Calculated properties

Crystal	Space group	Case	Method	Remark	Result	experiment
VRuAg2	P4/nmm	-	r2SCAN	-	modulus of the ruthenium nuclear quadrupole coupling e²Qq/h 46.5 MHz; highest pure quadrupole resonance frequency of ruthenium 14.0 MHz	-
I-42d MgGeAs2(110) on Fd-3m Ge(110)	-	-	r2SCAN+rVV10 with HSE06 band edges	not checked against measurements	valence band offset Ev(MgGeAs2) − Ev(Ge) -0.89 eV; conduction band offset Ec(MgGeAs2) − Ec(Ge) -0.05 eV	-
Ba3Pt8Ga	R3m, #160	-	r2SCAN	-	PDOS(EF) of barium 5d orbitals per eV per atom of Ba 0.11; PDOS(EF) of platinum 5d orbitals per eV per atom of Pt 0.34; PDOS(EF) of gallium 4s orbitals per eV per atom of Ga 0.009; PDOS(EF) of gallium 4p orbitals per eV per atom of Ga 0.23	-
Sr2UO2N2	I4/mmm, #139	-	r2SCAN shifted to the HSE06 gap	-	calculated energy difference ΔE (absorption onset minus band gap) 0.33 eV; optical absorption edge at 10 μm⁻¹ (direct transitions only) 2.61 eV; linear absorption coefficient (direct transitions, 589 nm) 0.00 per μm; ideal solar cell efficiency for a 0.5 μm thick absorber with direct absorption only 9.9 %	-
P63/mcm Zr5Al3C(10-10) on F-43m AlAs(110)	-	-	r2SCAN+rVV10	this method failed a lab check: work of separation	work of interfacial separation 1.85 J/m^2	-
BaSe2S	P-421m, #113	uniaxial ε_[100] = -3%, ε⊥ = 0	PBEsol	-	lowest zone-center optical phonon frequency (negative if imaginary) 67.70 1/cm	-
C4H6N4	C2/c, #15	-	r2SCAN+rVV10	-	stiffness matrix element C44 3.9 GPa; stiffness matrix element C55 3.3 GPa; stiffness matrix element C66 6.3 GPa; stiffness matrix element C15 1.4 GPa; stiffness matrix element C25 1.0 GPa; stiffness matrix element C35 7.1 GPa	-
CsAgZrSeS2	P21/m, #11	-	r2SCAN+rVV10	-	effective electron mass in the b direction 0.43 m₀; electron effective mass m* along a direction tilted 6° from the reciprocal axis a* 1.8 m₀; electron effective mass me* at 6° from c 4.1 m₀	-
EuSnF7	P21, #4	-	SOGGA	-	magnetic moment 0.67 μB per atom	-
CaAg3In3	Pmmn, #59	-	r2SCAN	-	E_f -0.24 eV/atom	-
RbInSe2	I4/mcm, #140	-	r2SCAN+rVV10	-	crystal density 4.99 g/cc; cohesive energy 3.34 eV/atom	-
CaMgPtSn	Amm2, #38	-	r2SCAN	-	λ_dip (reflectance) 480 nm; reflectivity at the dip 47 %	-
AgCd2GaTe4	I-42m, #121	-	Boltzmann equation in r2SCAN+rVV10	-	proportion of κL due to wave-like phonon tunnelling at 300 K (Boltzmann equation, r2SCAN) 4.37 %; max/min LTC anisotropy at 300 K (DFT-r2SCAN + BTE) 1.05; lowest principal lattice thermal conductivity at 300 K from the phonon Boltzmann equation with r2SCAN force constants 2.01 W m-1 K-1; mean relative spectral width of the phonon modes at 300 K from Boltzmann transport theory at the r²SCAN level 3.02 %; average lattice thermal conductivity at 300 K from the Boltzmann transport equation with r2SCAN 2.05 W m-1 K-1	-
Cs3Ag(PO4)2	C2/m	-	r2SCAN	-	effective electron mass in the b direction 1.2 m₀; electron effective mass me* at 3° from c 13 m₀	-
Sc3Fe3Si2B	P-62m, #189	-	r2SCAN	-	volume 14.7 Å³/atom	-
AlTiSe3	Pnma, #62	-	r2SCAN+rVV10	-	magnetic moment 0.00 μB per atom	-
Ta3S2 (010) (Aem2) on BN (110) (F-43m)	-	-	r2SCAN+rVV10	-	closest atomic contact across the interface 3.10 Å; dipole potential step across the interface -0.01 eV	-
Rb2Au2ZrSe4	C222	-	r2SCAN+rVV10	-	Bader volume averaged over Rb sites 28.0 Å3; Bader volume averaged over Au sites 26.6 Å3; Bader volume averaged over Zr sites 14.4 Å3; Bader volume averaged over Se sites 33.3 Å3	-
A15 Nb3Sn	-	-1% uniaxial deformation along [111]	PBEsol	-	lowest zone-center optical phonon frequency (negative if imaginary) 78.49 1/cm	-
ScCu6Al6	Immm, #71	-	r2SCAN	-	spectral width of the hyperbolic regime 0.00 eV; absorptive part ε2 of the interband dielectric function averaged from 800 to 2500 nm 36	-
Ba3LuB9O18	P63/m, #176	-	r2SCAN	-	stiffness matrix element C11 163 GPa; stiffness matrix element C12 54.4 GPa; stiffness matrix element C13 28.2 GPa; stiffness matrix element C33 59.1 GPa; stiffness matrix element C44 19.1 GPa	-
YSeO	Cmce, #64	-	LDA	doubtful: it includes the strain energy of another functional's geometry	E_f -2.80 eV/atom	-
L12 LuPd3	-	-	rev-vdW-DF2	-	volume 16.7 Å³/atom	volume = 16.35 Å³/atom (diffraction)
CaSO4	P6222, #180	hole carriers	HSE06 + spin-orbit coupling	-	600 K Seebeck coefficient when doped to 1e+18 carriers per cubic centimeter 756 μV/K; 600 K Seebeck coefficient when doped to 1e+19 carriers per cubic centimeter 557 μV/K; 600 K Seebeck coefficient when doped to 1e+20 carriers per cubic centimeter 360 μV/K; 600 K Seebeck coefficient when doped to 1e+21 carriers per cubic centimeter 170 μV/K	-